Compound & Symmetry & Theory & Sommerfeld coefficient γ in r2SCAN [mJ/(mol K²)] & measured \\
\hline
C54 TiSi2 & - & r2SCAN with the coupling to phonons & 3.27 & Sommerfeld coefficient 3.36 mJ/(mol K²) (from 1.6 to 22 K, from the heat capacity, on a single crystal) \\
Bi & P-3m1 & r2SCAN with the coupling to phonons & 0.32 & Bi (R-3m): Sommerfeld coefficient 0.008 mJ/(mol K²) \\